Calculated properties

- Pt3Te5Se [R3, #146]: HSE06+D3(BJ) average volume per atom 22.4 Å³ per atom
- ZrMgS3 [R-3, #148]: r2SCAN average volume per atom 21.1 Å³ per atom
- InPSTe2 [Imm2, #44]: PET-OMat-S (machine-learned potential) (remark: doubtful: it relaxed to a cell whose proportions differ from the given one's by over 8%) average volume per atom 31.2 Å³ per atom
- SnSi5Ge6 [P3m1, #156]: r2SCAN average volume per atom 22.5 Å³ per atom
- Fe3Sb [Pm-3n, #223]: r2SCAN average volume per atom 14.0 Å³ per atom
- ordered Hf0.5Ti2.5Sn2 [P4/m, #83], (001) plane strained biaxially by +0.75%: r2SCAN average volume per atom 19.9 Å³ per atom
- ordered Mg0.5Cd0.25Zn0.25O [P3m1, #156]: r2SCAN average volume per atom 12.9 Å³ per atom
- Cs2Li4Br5Cl [I-42m], at 1 GPa: LDA average volume per atom 25.4 Å³ per atom
- Pt4Sr2Si2As [I-4m2, #119]: r2SCAN average volume per atom 19.9 Å³ per atom
- NbFeSr2O6 [C2/m, #12], uniaxially strained by -1.2% along [010]: r2SCAN (remark: not the ground state) average volume per atom 12.4 Å³ per atom
- Ga2CoMg6 [Imm2, #44]: r2SCAN average volume per atom 18.6 Å³ per atom
- Ga4Pt3La [P4/mmm, #123]: r2SCAN average volume per atom 18.9 Å³ per atom
- Sn2SbSe6 [C2/m, #12]: r2SCAN+rVV10 average volume per atom 26.5 Å³ per atom
- Ir3Ge [I4/mcm, #140]: HISS average volume per atom 13.9 Å³ per atom
- Ti2MgO4 [Cmcm, #63]: HISS (remark: doubtful: it relaxed to a cell whose proportions differ from the given one's by over 8%) average volume per atom 9.6 Å³ per atom
- Sm2SCl4 [C2/c, #15]: r2SCAN average volume per atom 24.4 Å³ per atom; vs experiment: volume 24.13 Å³/atom (diffraction)